Calculated properties

formula, symmetry, experiment, theory, computed band gap [eV]
rubidium germanium chloride, Pc, "RbGeCl3 (P21/m): optical gap 3.9 eV (powder, UV-visible absorption edge)", HSE06, 3.28
rock-salt SrS, Fm-3m, "band gap 4.3 eV (rock salt, indirect)", GW (G0W0 from PBE), 3.88